We ran r2SCAN+U on triclinic Sr2ScWO6 in P-1 and found that its first-neighbor distance r(W–O) is 1.91 Å, its first-neighbor distance r(Sc–O) is 2.08 Å and its first-neighbor distance r(Sr–O) is 2.55 Å.
We ran r2SCAN+rVV10 on Pnma MoO3(100) on F-43m GaN(110) and found that its separation work is 0.326 J/m², its shortest interfacial contact distance is 2.07 Å and its interfacial dipole shift is 0.561 eV.
We ran r2SCAN with spin–orbit coupling on holes in trigonal La3Ga5SnO14 in P321 and found that its 600 K Seebeck coefficient when doped to 1e+18 carriers per cubic centimeter is 807 μV/K, its 600 K Seebeck coefficient when doped to 1e+19 carriers per cubic centimeter is 608 μV/K, its 600 K Seebeck coefficient when doped to 1e+20 carriers per cubic centimeter is 410 μV/K and its 600 K Seebeck coefficient when doped to 1e+21 carriers per cubic centimeter is 214 μV/K.
We ran r²SCAN on orthorhombic PtAu4 in Cmmm and found that its unscreened plasma frequency is 6.76 eV, its rms band velocity at the Fermi level is 9.40 ×10⁵ m/s, its product of resistivity and mean free path is 10.6 ×10⁻¹⁶ Ω m², its ω_p,min is 6.37 eV, its maximum plasma frequency is 7.46 eV and its product of resistivity and electron mean free path along the most favourable axis is 7.96 ×10⁻¹⁶ Ω m².
When orthorhombic Tl5CrBr8 in Cmmm is calculated with r2SCAN+U+rVV10, the antiferromagnetic transition temperature is 3.0 K, the magnetic ordering temperature in the mean-field approximation is 4.2 K, the asymptotic Curie temperature is -4.2 K and the magnon bandwidth is 0.72 meV.
When orthorhombic InAlSeS2 in Cmc2_1 is calculated with r2SCAN+rVV10 and r2SCAN, the electron polaron coupling constant α is 0.791, the E_b (electron polaron) is 28 meV, the e⁻ polaron eff. mass is 0.34 m_e, the hole Fröhlich parameter α_h is 1.41, the hole-polaron binding energy E_b is 50 meV and the polaron effective mass m_p* (holes) is 1.1 m_e.
When monoclinic K2CeMgTe4 in P2/m is calculated with r2SCAN+rVV10 shifted to the HSE06 gap, the refractive index (589 nm, nearly ⊥ ab plane) is 2.77, the principal refractive index at 589 nm (7° from a) is 3.37 and the n_b(589 nm) is 3.41.
When hexagonal Mg9Si5 in P6_3/m (at T = 600 K) is calculated with r²SCAN, the frequency ω at which the normalized cumulative κ_L reaches 50% is 60 cm^-1 and the frequency ω at which the normalized cumulative κ_L reaches 90% is 202 cm^-1.
We ran HSE06 on trigonal Ti4W5 in P-3m1 (biaxially strained by -1% in the (10-10) plane) and found that its average DOS within approximately ±0.2 eV of the Fermi level is 0.876 states/eV per atom, its energy relative to the unstrained structure is 3.033 meV/atom and its avg. in-plane stress (+ = tension) is -3.272 GPa.
When demicheleite-(Br) (BiSBr) is calculated with r2SCAN+rVV10, the m_h* (∥ c) is 1.1 m_e, the hole mass along the b-axis is 1.7 m_e and the m*_h,a is 2.4 m_e.
We ran PET-MAD-S 1.6 (machine-learned potential) on tetragonal BaSrTi2O6 in P4mm (biaxially strained by +1.6% in the (001) plane) and found that its energy relative to the unstrained structure is 6.142 meV/atom and its avg. in-plane stress (+ = tension) is 4.825 GPa.
We ran r2SCAN+rVV10 on orthorhombic Pd7Se4 (010) deposited on fcc Cu (111), lattice match 2 and found that its separation work is 2.25 J/m², its shortest interfacial contact distance is 2.36 Å and its contact potential difference Φ(Pd7Se4) − Φ(Cu) is 0.209 eV.
When interstitial chlorine at the C54 TiSi2(010)/Si(001) interface (1.35 x 10^14 cm^-2) is calculated with r²SCAN (remark: another sort of site lies lower; the contact is strongly strained; a lone dopant may differ; an idealized interface; this method failed its lab check), the energy difference, interstitial in the Si interior minus principal interface site is 2.05 eV, the E_rel of the interface interstitial vs. the main interface site is 0.00 eV, the relative energy E_rel on a lattice site in the 1st atomic plane of Si (main interface site taken as zero) is -0.72 eV, the substitutional impurity energy on the Si site in the second atomic layer of C54-TiSi2, relative to the main interface site is -0.66 eV, the −E_seg for a dopant on the Si site in bulk C54-TiSi2, with E_seg = E(main interface site) − E(bulk) is 0.66 eV and the E(interstitial, bulk C54-TiSi2) − E(main interface site) is 3.06 eV.
When CsEuHgTe3 in Cmcm is calculated with r2SCAN+rVV10, the Eu 5d PDOS at E_F (states/eV/Eu atom) is 0.063, the Eu 4f PDOS at E_F (states/eV/Eu atom) is 1.76, the Hg 5d PDOS at E_F (states/eV/Hg atom) is 0.037, the Te 5s PDOS at E_F (states/eV/Te atom) is 0.003 and the Te 5p PDOS at E_F (states/eV/Te atom) is 0.51.
When tetragonal Cu5AgSi in P4/mmm is calculated with HISS (remark: doubtful: it relaxed to a cell whose proportions differ from the given one's by over 8%), the lowest zone-center optical phonon frequency (negative if imaginary) is 52.72 cm^-1.
We ran HSE06 on trigonal Ba5Ir2O9 in P321 and found that its high-frequency dielectric constant is 4.71, its refr. index is 2.17, its refractive index anisotropy (Δn) is 0.387, its below-gap reflectance is 0.136 and its electronic part of the polarisability (α_el) is 35.0 Å³ per formula unit.
When InGa3O6 in P-1 is calculated with r²SCAN, the ratio of bulk to shear moduli (K/G) is 2.35, the compressional wave velocity is 6.49 km s⁻¹, the transverse speed of sound is 3.38 km s⁻¹, the average elastic wave velocity v_m is 3.78 km s⁻¹, the Debye temperature is 501 K and the glass limit of κ_lat is 1.5 W m-1 K-1.
When hexagonal Zr2Sb in P-62m is calculated with r²SCAN, the ρλ along the worst axis is 27.2 ×10⁻¹⁶ Ω m².
We ran r²SCAN on Ti5TaCo4 in P4/mmm and found that its L* (CIELAB colour) is 76, its a* is 1, its yellowness (b*) is -4 and its C* (CIELAB color) is 4.
We ran r2SCAN+D3(BJ)-ATM on CaI2 in P-62m and found that its E_form is -1.95 eV atom⁻¹. Experimentally, CaI2 (P-3m1) has a formation enthalpy of -128.3 kcal/mol, or -1.855 eV/atom (298 K).
We ran r²SCAN on cubic NbFe4Rh in F-43m and found that its modulus of rigidity is 86.6 GPa, its tensile modulus is 225 GPa, its Poisson's coefficient ν is 0.30, its crystal density is 8.89 g/cm3, its incompressibility K is 188 GPa and its universal elastic anisotropy (A_U) is 0.20.
We ran r2SCAN+U+rVV10 on Ni(OH)2 in P-3m1 and found that its antiferromagnetic transition temperature is 17 K, its magnetic ordering temperature in the mean-field approximation is 26 K, its asymptotic Curie temperature is 16 K, its magnon bandwidth is 11 meV and its fastest spin-wave speed is 0.90 km s⁻¹. Measurements on Ni(OH)2 (P-3m1) find a Néel temperature of 24.8 K (by magnetometry) and a Curie-Weiss temperature of 36 K (Curie-Weiss fit 90-300 K).
When tetragonal YMg9Pd2 in I4_1/amd is calculated with r²SCAN, the DOS(E_F) is 0.65 per eV per atom.
When tetragonal Cu2MnSnTe4 in I-42m (at T = 300 K) is calculated with r2SCAN+rVV10, the upper cut-off frequency enclosing 50% of the integrated spectral thermal conductivity κ(ω) for 100 nm grains is 40 cm^-1 and the upper cut-off frequency enclosing 90% of the integrated spectral thermal conductivity κ(ω) for 100 nm grains is 84 cm^-1.
We ran r2SCAN+U on NdCu3Fe4O12 in Im-3 (at 300 K) and found that its isotopically pure lattice thermal conductivity is 11 W m-1 K-1, its volumetric heat capacity at constant volume is 3.14 MJ/(m³ K), its anharmonic phonon linewidth as a percentage of phonon frequency (weighted by heat capacity) is 1.6 and its cubic-to-harmonic force ratio in percent at classical thermal displacements is 14.
When the V_Se defect in monoclinic Ag2Ga2TeSe3 in C2 (4c site at fractional coordinates (0.25, 0.23, 0.29), growth optimized for forming this defect) is calculated with r2SCAN+rVV10 with HSE06 band edges, the formation energy for E_F in the middle of the band gap is 1.55 eV.
We ran r²SCAN on the (312) surface of tetragonal Co5AlSi2 in P4/mmm and found that its surface energy is 2.35 J/m².
We ran evGW0@r2SCAN on cubic NaAg3SiSe4 in P-43m and found that its calculated smallest valence-to-conduction band gap at the same k-point is 1.935 eV.
When Ag2BiGeO5 in Cc is calculated with r2SCAN+rVV10, the crystal density is 7.36 g/cm3, the E_compound − E_competing phases is 79 meV/atom and the cohesive energy (E_coh) is 4.04 eV atom⁻¹.
When monoclinic RaAgAmS3 in C2/m is calculated with r2SCAN+rVV10, the ρλ along the worst axis is 516 ×10⁻¹⁶ Ω m² and the spin polarisation of the current is 100 %.
We ran r2SCAN+U on La2FeGaO6 in P21/c (at 300 K) and found that its upper cut-off frequency enclosing 50% of the integrated spectral thermal conductivity κ(ω) for 100 nm grains is 68 cm^-1 and its upper cut-off frequency enclosing 90% of the integrated spectral thermal conductivity κ(ω) for 100 nm grains is 311 cm^-1.
We ran r²SCAN on tetragonal CaPt2ZnGa in I-4m2 and found that its second-order elastic constant C11 is 121 GPa, its second-order elastic constant C12 is 82.0 GPa, its second-order elastic constant C13 is 109 GPa, its second-order elastic constant C33 is 175 GPa, its second-order elastic constant C44 is 26.5 GPa and its second-order elastic constant C66 is 26.4 GPa.